DFT results

crystal & symmetry & system & measured & functional & result \\
\hline
tetragonal TlCu$_{2}$Te$_{2}$ & I4/mmm & - & - & r²SCAN+rVV10 & modulus of rigidity (G) 16 GPa; E-modulus 43 GPa \\
monoclinic K$_{3}$Pr$_{2}$AcSe$_{6}$ & C2/m & - & - & r²SCAN+rVV10 & minimum praseodymium–selenium bond distance d$_{min}$ 3.01 Å; minimum actinium–selenium bond distance d$_{min}$ 3.10 Å; minimum potassium–selenium bond distance d$_{min}$ 3.27 Å \\
orthorhombic TaSbO$_{4}$ & Pnna & positive charge carriers (holes) & - & HSE06 + SOC & absolute Seebeck coefficient S(T = 600 K) at doping level N = 1e+18 cm⁻³ 760 μV/K; absolute Seebeck coefficient S(T = 600 K) at doping level N = 1e+19 cm⁻³ 562 μV/K; absolute Seebeck coefficient S(T = 600 K) at doping level N = 1e+20 cm⁻³ 363 μV/K; absolute Seebeck coefficient S(T = 600 K) at doping level N = 1e+21 cm⁻³ 164 μV/K \\
cubic WFe$_{4}$Rh & F-43m & - & - & r2SCAN & interband imaginary permittivity ε″ at 3 eV 21; interband imaginary permittivity ε″ at 5 eV 11 \\
orthorhombic LaIr$_{2}$AlB & Cmcm & - & - & r2SCAN & unscreened Drude plasma energy 3.66 eV; minimum unscreened plasma energy over polarizations 2.51 eV; lowest plasmon energy 15.57 eV; solar absorptance of an opaque sample 46 %; fraction of daylight transmitted by a 10-nm-thick film 28 %; hyperbolic spectral bandwidth Δ(ħω) 0.00 eV \\
Ti3FePd2Al3 & P-62m & - & - & r2SCAN & logarithmic volume derivative of the magnetic moment 3.42; bulk modulus under hydrostatic loading 139 GPa \\
orthorhombic YFe$_{2}$SiC & Cmcm & - & - & r2SCAN & per-atom electron population of the occupied Y(4d) states 2.2; per-atom electron population of the occupied Fe(3d) states 6.8; barycentre of the filled part of the Fe 3d band referenced to the Fermi energy -2.77 eV; per-atom electron population of the occupied Si(3p) states 3.1; barycentre of the filled part of the Si 3p band referenced to the Fermi energy -3.74 eV; per-atom electron population of the occupied C(2p) states 3.3 \\
tetragonal Sc$_{5}$RuAu$_{4}$ & P4/mmm & - & - & r2SCAN & DOS at the Fermi level 0.59 per eV per atom \\
tetragonal Ba$_{2}$Rh$_{4}$Sn$_{3}$Sb & P-4m2 & - & - & r2SCAN & average net Bader charge per Ba atom 1.27 e; average net Bader charge per Rh atom -0.84 e; average net Bader charge per Sn atom 0.27 e; average net Bader charge per Sb atom 0.01 e \\
Cs2RbHfOF5 & I4mm & - & - & r²SCAN shifted to the HSE06 gap & threshold energy for direct absorption of 1 per micrometer 6.46 eV; calculated absorption onset energy minus bandgap 0.35 eV; threshold energy for direct absorption of 10 per micrometer 7.76 eV; direct-transition absorption coefficient α(589 nm) 0.00 per μm; ideal PCE at 0.5 μm absorber thickness (direct transitions only) 0.0 % \\
Mn2Pd9Ga & P4/mmm & - & - & r2SCAN & Drude plasma frequency 4.17 eV; Fermi velocity v$_{F}$ (rms) 3.51 ×10⁵ m/s; resistivity–mean free path product (ρλ) 12.0 ×10⁻¹⁶ Ω m²; minimum plasma frequency 3.70 eV; maximum plasma frequency 4.38 eV; best-axis ρλ 11.0 ×10⁻¹⁶ Ω m² \\
Hg2Cd5S7 & I-4m2 & - & - & Stillinger-Weber (force field) & Hill-averaged shear modulus G$_{H}$ 35.97 GPa; modulus of elasticity (Hill average) 90.67 GPa; elastic stiffness constant C$_{11}$ 114.1 GPa; elastic stiffness constant C$_{12}$ 30.94 GPa; elastic stiffness constant C$_{13}$ 43.63 GPa; elastic stiffness constant C$_{33}$ 103.3 GPa \\
Ni$_{0.375}$Mg$_{0.625}$WO$_{4}$ & P2/c & random mixed crystal & - & r²SCAN+U & mixing enthalpy interaction parameter 0.014 eV per shared site; D$_{calc}$ 7.27 g/cm^3; deviation from Vegard's law, (V − V$_{Vegard}$)/V$_{Vegard}$ 0.0 % \\
tetragonal BaHo$_{2}$PdO$_{5}$ & P4/mbm & neutral barium-site vacancy (VBa), Ba-rich chemical potentials & - & r2SCAN & ΔE$_{f}$ without atomic relaxation 8.57 eV \\
elemental silicon-III & - & +1% (111) biaxial strain & unstrained Si (Ia-3): band gap = 0.03 eV (far-infrared transmission) & r2SCAN & calculated E$_{gap}$ 0.00 eV \\
orthorhombic HfPtNiCu & Pmmm & - & - & PBEsol & isotropic Poisson ratio (VRH) 0.365; longitudinal wave velocity of the polycrystalline aggregate 4.362 km s⁻¹; transverse sound velocity v$_{t}$ of the polycrystalline aggregate 2.012 km s⁻¹; elastic Debye temperature θ$_{D}$ 279.1 K \\